ilmenite-type SnCaO3, (0001) surface by r2SCAN -> γ_surf 0.93 J/m2
HfO2 glass, Ti_i by HSE06 (remark: this method failed its lab check; a learned potential made the glass) -> σ of ε(+4/+3) − E_VBM over sites 0.30 eV, σ of ε(+3/+2) − E_VBM over sites 0.22 eV, σ of ε(+2/+1) − E_VBM over sites 0.33 eV, σ of ε(+1/0) − E_VBM over sites 0.29 eV, σ of ε(+2/0) − E_VBM over sites 0.21 eV
Ta3N5 (Cmcm, No. 63), V_N, site (0, 0.05, 0.12), multiplicity 8, Wyckoff letter f by r2SCAN with HSE06 band edges (remark: further charges may be stable) -> emission linewidth at room temperature for hole capture by the +1 charge state 0.43 eV
AlFe (Pm-3m, No. 221) by LDA -> m_spin(Fe) 0.64 μ_B [observed: ordered moment 0 μB (for Fe)]
C13H21ClO4 (P-1, No. 2) by r2SCAN+rVV10 -> hole mass mh at 2° off the b-axis 7.6 m_0, mh* (14° from c) 15 m_0
Ag2TeS3 (Cc, No. 9) by r2SCAN+rVV10 -> theoretical smallest valence-to-conduction band separation at the same k-point 1.29 eV
GaCo4CuS8 (F-43m, No. 216), electrons in the conduction band by r2SCAN + spin-orbit coupling (remark: The undoped crystal's own electrons and holes change the coefficient by 10 μV/K or more up to 10¹⁸ per cm³ at 600 K and up to 10¹⁹ at 900 K, and the second set's often at heavier doping and lower temperature too. Those values hang on the gap, and on giving electrons and holes the same relaxation time. r2SCAN usually makes a gap too narrow. HSE06 gives these bands a gap of 1.56 eV) -> thermopower S with 1e+18 carriers/cm³ at 600 K -731 μV K⁻¹, thermopower S with 1e+19 carriers/cm³ at 600 K -560 μV K⁻¹, thermopower S with 1e+20 carriers/cm³ at 600 K -363 μV K⁻¹, thermopower S with 1e+21 carriers/cm³ at 600 K -173 μV K⁻¹
Pt6MnY (P4/mmm, No. 123) by r2SCAN -> plasma frequency ωp 4.80 eV, Fermi velocity vF (rms) 4.15 ×10⁵ m/s, resistivity–mean free path product (ρλ) 10.1 ×10⁻¹⁶ Ω m², lowest free-carrier plasma energy 4.26 eV, maximum plasma energy ħω_p 5.05 eV, figure of merit ρλ along the optimal transport axis 9.43 ×10⁻¹⁶ Ω m²
Pt3CaGe2 (C2/m, No. 12) by r2SCAN -> V/N 17.8 Å3/atom
VCo6Si4 (P-6m2, No. 187) by BEEF-vdW (remark: doubtful: it includes the strain energy of another functional's geometry) -> heat of formation -0.35 eV per atom
V3MgSr4O12 (I4/mmm, No. 139) by r2SCAN+U -> density-of-states mass of conduction electrons 2.7 m_0, conduction band effective density of states Nc at room temperature 1.1e+20 cm^-3, separation between the lowest conduction band and the next one of the same spin 0.00 eV, hole effective mass 11 m_0, valence band DOS mass 13 m_0, effective valence band density of states (300 K) 1.2e+21 cm^-3
GaZr2Sb (P2_1/m, No. 11) by r2SCAN -> mean imaginary part of the interband dielectric function from 800 to 2500 nm 34